Calculations on HgNp(SO4)2 (P-3m1) with r2SCAN+rVV10 yield an E above hull of 60 meV per atom, an E_coh of 4.67 eV/atom, a density of 5.09 g/cm³ and a heat of formation with spin-orbit effects included of -1.775 eV/atom.
With r2SCAN+rVV10, we obtain for InSe(0001) (P-6m2) with a C(0001) (P6_3/mmc) overlayer a minimum interfacial distance of 3.50 Å and an interface dipole potential of -0.31 eV.
With PBE+D3, we obtain for beryllium silicate (R-3, no. 148) a C33 of 382 GPa, a C44 of 85.5 GPa and a C66 of 89.8 GPa. When it is measured, the C33 is 391 GPa and the C44 is 91.4 GPa.
With GGA-PBEsol, we obtain for indium (10-11) (P6_3/m, no. 176) (8.2 Å thick layer) a vacuum work function of 4.01 eV. Measurements on In (tetragonal, I4/mmm) find a work function of 4.12 eV.
Calculations on P63/mmc Re(0001) on R-3m RbHoSe2(0001) with r2SCAN+rVV10 (remark: this method failed a lab check: work of separation) yield a W_sep of 0.439 J/m².
With r²SCAN, we obtain for Sr5Ge2N6 (C2/c) a compression modulus of 82 GPa.
Calculations on potassium tellurate (I4/mmm, no. 139) with r2SCAN+D3(BJ) yield a volume per atom of 14.7 A^3/atom. Experiment gives K2TeO4 (Pnma) a volume of 18.52 Å³/atom (diffraction).
With EAM (force field), we obtain for the Ti-Ta-Mo compound Ti2TaMo3 (Cmmm, no. 65) a lowest optical phonon frequency at Γ (imaginary shown as negative) of 93.43 cm-1.
With r2SCAN+rVV10, we obtain for the potassium manganese chromium telluride KMn2Cr3Te8 (C2/m, no. 12) a free-carrier plasma frequency of 1.95 eV, a Fermi-surface rms average of vF of 3.21 ×10⁵ m/s, a ρ0 × λ of 44.6 ×10⁻¹⁶ Ω m², a minimum plasma frequency of 1.35 eV, an ωp,max of 2.56 eV and a resistivity–mean free path product along the best axis of 27.1 ×10⁻¹⁶ Ω m².
Calculations on the thallium chromium protactinium sulfide Tl2CrPaS4 (P2/m, no. 10) with r²SCAN yield an electric field gradient (EFG) Vzz at chromium nuclei of -2.98 ×10²¹ V/m², an electric field gradient asymmetry η at the chromium nucleus of 0.33, an unsigned quadrupole coupling constant (QCC) of Cr of 10.8 MHz and a highest NQR transition frequency for Cr of 5.51 MHz.
With r²SCAN, we obtain for zinc blende cadmium sulfide ([110]–[001] shear strain: +1.5%) a mean distance to the closest neighbouring atom of 2.546 Å, a smallest first-neighbour distance of cadmium of 2.546 Å and a maximum first-shell bond length around cadmium of 2.550 Å.
Calculations on Pr on Na's site in RbNa2BO3 (Pmmn) with DD-RSH-CAM (remark: further charges may be stable; 4f levels left out) yield a trap level Et − Ev (2+/1+) of 5.57 eV, a trap depth Ec − Et (2+/1+) of 2.04 eV and a trap level Et − Ev (1+/0) of 6.90 eV.